Calculated properties

Q: What does DFT-r2SCAN give for GdTaO4 (gadolinium tantalate) (Cmc21, No. 36)?
A: The elastic constant (C44) is 72.4 GPa, the elastic constant (C55) is 84.4 GPa and the elastic constant (C66) is 57.4 GPa.

Task: estimate the r2SCAN+rVV10 result for NbFeNiAs (Cmcm) (remark: the magnetic order is undecided).
Answer: net moment 0.00 μB per atom

Task: estimate the r2SCAN+rVV10 with HSE06 band edges result for Pm-3n Nb3Sn(110) on F-43m ZnS(110) (remark: this method failed a lab check: a barrier's change between two metals on one substrate).
Answer: electron barrier 1.02 eV and hole barrier 2.39 eV

Task: estimate the r2SCAN+U result for K3V(PO4)2 (P-3m1, No. 164).
Answer: distance to the next valence band of its spin 0.13 eV

Q: What does a Pourbaix diagram (r2SCAN, with tabulated energies of ions and oxides) give for MgHfPd (P4/nmm) (pH: 7)?
A: The driving force to decompose in water at pH 7 and 1.23 V is 5.76 eV per atom, the share of its atoms other than O and H that dissolve or leave as gas at pH 7 and 1.23 V is 33 % and the volume of the solids with oxygen that it turns into at pH 7 and 1.23 V, over its own is 1.1.

Task: estimate the DFT-r2SCAN result for LaZn4/AlGaN2(0001).
Answer: interface energy 1.22 J/m²

Task: estimate the DFT-r2SCAN result for Sr2AgSn3 (Pmm2, No. 25).
Answer: mean interband ε2 from 800 to 2500 nm 15

Task: estimate the PBEsol+DMFT result for CrAu2Ni (I-4m2) (on the lattice of CrPt2Ni).
Answer: computed band gap 0.00 eV

Q: What does DFT-r2SCAN give for Ba3SeO6 (R-3)?
A: The highest phonon frequency is 699 cm-1, the mean phonon frequency is 296 cm-1, the Debye temperature of the mean phonon frequency is 568 K, the widest phonon gap is 116 cm-1, the zero point energy is 55.1 meV/atom and the isochoric specific heat at 298 K is 0.344 J/(g K).

Task: estimate the HSE06 with spin–orbit coupling result for the InAs1−xPx (x = 0.625)/In0.75Al0.25As0.4375P0.5625 heterojunction, (001) orientation, at the in-plane lattice constant of InP.
Answer: electron barrier from the first layer into the second 0.306 eV, hole barrier from the first layer into the second 0.154 eV, computed first layer's gap 0.956 eV and computed second layer's gap 1.415 eV

Q: What does r2SCAN+rVV10 and r2SCAN give for shcherbinaite (vanadium(V) oxide)?
A: The electron Frohlich coupling is 2.80, the electron polaron binding is 255 meV, the hole Frohlich coupling is 3.08 and the hole polaron binding is 290 meV.

Q: What does DFT-r2SCAN give for Cs2TiMo3O12 (C2, No. 5)?
A: The bulk modulus is 16 GPa.